DFT results

cesium gallium sulfide (CsGaS₃) [P2₁/c] / r2SCAN+rVV10 / average volume per atom 28 Å³ per atom
copper osmium fluoride (CuOsF₇) [Imma], Mössbauer signal from 189Os nuclei / r2SCAN / osmium isomer shift δIS (rel. to Ir-189 source) 0.31 mm/s
Sr₂MgTeO₆ [C2/m], same cell size and shape as Sr₂PdTeO₆ / HSE06 / theoretical band-gap energy 3.7 eV
Mg3Y3PtSi2 [P-62m] / PBEsol (remark: without LO-TO splitting) / ω_max(Γ) 320 cm⁻¹
intermetallic W₂CoPd₄Cu [P4/mmm] / EAM (force field) / lowest q = 0 optical phonon frequency ν_opt (minus sign if imaginary) 84.63 cm⁻¹
MgInF5 [C2/c] / r2SCAN / energy above the hull (EAH) 21 meV/atom / E_coh 4.44 eV per atom / ρ 4.25 g/cm³
zinc-blende cuprous fluoride / r2SCAN / enthalpy of formation -0.9 eV per atom
barium europium oxide (Ba₂EuO₄) [I4/mmm] / r2SCAN / ε″ (interband, 3 eV) 0.42 / ε″ (interband, 5 eV) 0.38
calcium ruthenium oxide (Ca₂Ru₃O₈) [C2/m], (1 0 0) facet / r2SCAN / surface energy σ 1.1 J/m²
C₁₈H₁₈O₂ [P1̄] / r2SCAN+rVV10 / average volume per atom 9 Å³ per atom; vs lab value: volume = 9.13 Å³/atom (173 K, diffraction)
sigma-Ta₂Al [P4₂/mnm] / r2SCAN+D3 / enthalpy of formation -0.3 eV per atom; vs lab value: formation enthalpy = -34.2 kJ/mol, or -0.118 eV/atom (298 K, Knudsen effusion mass spectrometry)
LaYₓPd₁₋ₓO₃ (x = 0.25) [Pnma], configurationally random alloy / r2SCAN / average magnitude of the local Pd spin moment (atomic spheres) 0.20 μ_B
B2 rhodium aluminide / HSE06 (remark: doubtful: it includes the strain energy of another functional's geometry) / enthalpy of formation -1.4 eV per atom; vs lab value: formation enthalpy = -212.7 kJ/mol (powder, direct synthesis calorimetry)
cubic Al(111)/rhombohedral RbLuS₂(101̄4) interface / r2SCAN+rVV10 / shortest interatomic distance across the interface 2.37 Å / interface dipole (ID) 1.30 eV
intermetallic Ni₅Pt [P6̄2m] / r2SCAN / magnetic moment 0.7 Bohr magnetons per atom
vanadium oxide (V₄O₅) [I4/m], double counting: following, bands: r2scan, kelvin: 600 / r2SCAN+DMFT at 600 K / resistivity change with the assumed scattering rate scaled by 0.1 7 % / DMFT power factor in the paramagnetic state at 600 K 6.0 μW/(cm K²) / κe(600 K) from paramagnetic DMFT 3.6 W/(m K)
C₁₀H₁₀Cl₄N₄Zn [C2/c] / r2SCAN+rVV10 / conduction-band density-of-states effective mass 4.1 mₑ / conduction band effective density of states Nc at 300 K 2.1e+20 cm^-3 / energy distance from the lowest conduction band to the next 0.15 eV / hole effective mass mp* 23 mₑ / valence-band density-of-states effective mass 15 mₑ / valence band effective density of states Nv at 300 K 1.4e+21 cm^-3
tin tantalum oxide (Sn₂Ta₂O₇) [Fd3̄m] / r2SCAN + SOC (remark: The undoped crystal's own electrons and holes change the coefficient by 10 μV/K or more up to 10¹⁸ per cm³ at 900 K, and the second set's often at heavier doping and lower temperature too. Those values hang on the gap, and on giving electrons and holes the same relaxation time. r2SCAN usually makes a gap too narrow. HSE06 gives these bands a gap of 2.27 eV; The holes are so heavy that they may hop rather than move in bands, which the calculation assumes) / intrinsic Seebeck coefficient at 900 K -655 μV/K
SrBiMnSbO₆ [Pc] / r2SCAN+U / antiferromagnetic ordering temperature 19 K / magnetic transition temperature (MFA) 31 K / paramagnetic Curie temperature θp -64 K / bandwidth of the spin-wave dispersion 3.9 meV / maximum magnon velocity 2.5 km s⁻¹ / slowest magnon speed 0.91 km s⁻¹
PbSeO₃ (lead(II) selenite) [P2₁/m] / r2SCAN / Fröhlich α (electrons) 3.03 / binding energy of the electron polaron 107 meV / electron polaron effective mass 1.0 mₑ / Frohlich coupling strength for holes 6.34 / mean LO phonon frequency ωLO 34 meV
Fr₃AmSb₂O₆ [P3̄m1] / r2SCAN shifted to the HSE06 gap / lowest photon energy with direct absorption coefficient α_dir ≥ 1 μm⁻¹ 3.06 eV / theoretical onset energy in excess of the band gap Eg 0.16 eV / lowest photon energy with direct absorption coefficient α_dir ≥ 10 μm⁻¹ 3.10 eV / direct optical absorption coefficient α at λ = 589 nm 0.00 per μm / ideal PCE at 0.5 μm absorber thickness (direct transitions only) 1.8 %
intermetallic CoNi₂Sn₄ [C2/m], (1 1 0) facet, slab thickness = 3.8 Å / r2SCAN / surface energy σ 1.0 J/m²
Sr₆ScAl(BO₃)₆ [R3̄] / GW (G₀W₀@r2SCAN) / theoretical band-gap energy 8.2 eV
scandium aluminum germanide (Sc₂AlGe) [P2₁/m] / r2SCAN / ε″ (interband, 3 eV) 12 / ε″ (interband, 5 eV) 12